GGA-PBEsol gives HfTiGe₂Si₂ (F222, orthorhombic) a density of states within about 0.2 eV of the Fermi level of 0.338 states/eV per atom, a Drude plasma energy (mean over directions) of 5.261 eV and a resistivity times mean free path, ρλ (mean over directions) of 12.89 10⁻¹⁶ Ω m².
r²SCAN predicts that Mg₃Sb₂ (P-4m2, tetragonal) has a calculated band gap of 1.0 eV. When Mg3Sb2 (α, P-3m1) is measured, the band gap is 0.82 eV (298 K).
PBE+D3(BJ) gives an isolated sheet of PbO-type FeTe (1 layer) a formation energy of 0.0 eV/atom.
PBE+D3(BJ) gives an isolated sheet of Tl₂O (two layers, turned 180°, Tl over a deeper Tl) a binding energy of the two layers of 0.373 J/m².
GGA-PBE gives LiBa₂AlO₄ (Cmc2₁, orthorhombic) a calculated band gap of 3.8 eV.
GGA-PBEsol gives L11 PtCu (R-3m) a resistivity from phonons at 300 K (in the basal plane) of 2.710 μΩ cm, a resistivity from phonons at 300 K (along c) of 4.879 μΩ cm, an electron-phonon coupling constant λ of 0.143 and an electrons' mean free path at 300 K of 28.50 nm.
r²SCAN predicts that NaAu₂Bi (Fm-3m, cubic) has a density of 12.00 g/cm³, an energy above competing phases of 129 meV/atom, a cohesive energy of 2.71 eV/atom and a states at Fermi level of 0.32 per eV per atom.
r²SCAN gives LiHfSe₂ (R-3m, rhombohedral) a volume of 20 Å³/atom.
r2SCAN+U gives (H₃O)VBr₃ (P6₃, hexagonal) a calculated band gap of 3.2 eV.
GGA-PBEsol gives NaSrAu2 (Fm-3m) a net magnetic moment of 0.0 μB/atom.
r2SCAN+rVV10 gives BaRuP (P2₁3, cubic) a density of 6.56 g/cm³, an energy above competing phases of 247 meV/atom, a cohesive energy of 4.88 eV/atom and a states at Fermi level of 0.92 per eV per atom.
self-consistent phonons (a learned potential corrected by r2SCAN, on DFT's structure as the potential relaxed it when warm) gives NaSiBO₄ (I-4, tetragonal) (temperature: 300) a lowest static frequency in the superlattice at 300 K by SCPH in a potential corrected to r2SCAN of 56 cm⁻¹, a static frequency of the softest mode that doubles the cell at 300 K by SCPH in a potential corrected to r2SCAN of 56 cm⁻¹, a static frequency of the lowest optical mode at Γ at 300 K by SCPH in a potential corrected to r2SCAN of 152 cm⁻¹, a static frequency of the lowest optical mode at Γ, if it's polar, at 300 K by SCPH in a potential corrected to r2SCAN of 152 cm⁻¹, an anharmonicity σ at 300 K by SCPH in a potential corrected to r2SCAN of 0.21 and a volume at 300 K by SCPH in a potential corrected to r2SCAN of 10.86 Å³ per atom. Experimentally, NaSiBO4 (P63) has a volume of 10.25 Å³/atom (diffraction).